compound	space group	case	functional	V/N [Å3/atom]	lab value
Na2TiSnF8	Cmmm, orthorhombic	-	DFT (r2SCAN)	14.8	-
RbCu2H3Se2O10	C2/m	-	DFT (r2SCAN)	11.9	-
VPd5Te	P4/mmm	+1.5% uniaxial strain along [001]	CHGNet 0.3.0 (machine-learned potential)	17.2	-
alpha-Y2Si2O7	-	-	r2SCAN+rVV10	11.8	volume 11.89 Å³/atom (diffraction)